Computed values

AuF<sub>4</sub>Rb<sub>2</sub> [P2<sub>1</sub>/c, no. 14]; GGA-PBE; volume: 23 Å^3/atom
Cd<sub>2</sub>PSbSr [P2<sub>1</sub>/m, no. 11]; r²SCAN+rVV10; net magnetization: 0.0 μB per atom
InGaN2 [R-3m]; GGA-PBEsol; bulk modulus: 199 GPa
Bi<sub>2</sub>LaLi<sub>3</sub> [P-3m1, no. 164]; r²SCAN; mass density: 6.50 g/cm^3; decomposition energy ΔE<sub>d</sub> (compound minus competing phases): -28 meV per atom; cohesive energy E<sub>c</sub>: 3.09 eV atom⁻¹
SiSn<sub>3</sub>Zr<sub>5</sub> [P6<sub>3</sub>/mcm, no. 193]; a learned potential, quasi-harmonic to first order, on a structure that the potential relaxed and DFT didn't; average linear thermal expansion coefficient at room temperature (machine-learning potential): 8.3 ×10⁻⁶ K⁻¹; mean α<sub>L</sub> (ML potential, 300–1000 K): 8.7 ×10⁻⁶ K⁻¹; mean Grüneisen constant at room temperature using a machine-learned force field: 1.61; thermal pressure coefficient at room temperature from a machine-learning potential: 3.00 MPa/K; lattice thermal expansion coefficient (1/a)(da/dT) at room temperature with an ML potential: 7.4 ×10⁻⁶ K⁻¹; α<sub>b</sub> (300 K, MLIP): 7.4 ×10⁻⁶ K⁻¹
tantalum monoboride (TaB), (001) slab, approximately 8 Å thick; r²SCAN; calculated E<sub>g</sub>: 0.0 eV
B2 rhodium aluminide [Pm-3m, no. 221]; DFT-LDA; volume: 13 Å^3/atom
AlCrF<sub>5</sub> [C2/c, no. 15]; r²SCAN+U+rVV10; mass density: 3.53 g/cm^3; decomposition energy ΔE<sub>d</sub> (compound minus competing phases): 19 meV per atom
La2PaPO4 [R-3m]; r²SCAN; volume: 17 Å^3/atom
B<sub>2</sub>Ir<sub>2</sub>ScW [P-62m, no. 189]; r²SCAN; mass density: 14.30 g/cm^3; cohesive energy E<sub>c</sub>: 7.18 eV atom⁻¹; density of states at the Fermi level: 0.15 per eV per atom
Ga<sub>2</sub>Y [P6/mmm, no. 191]; GGA-PBEsol; volume: 20 Å^3/atom; vs expt.: volume 21.05 Å³/atom (diffraction)
CaF<sub>6</sub>U [Amm2, no. 38]; r²SCAN+U; volume: 13 Å^3/atom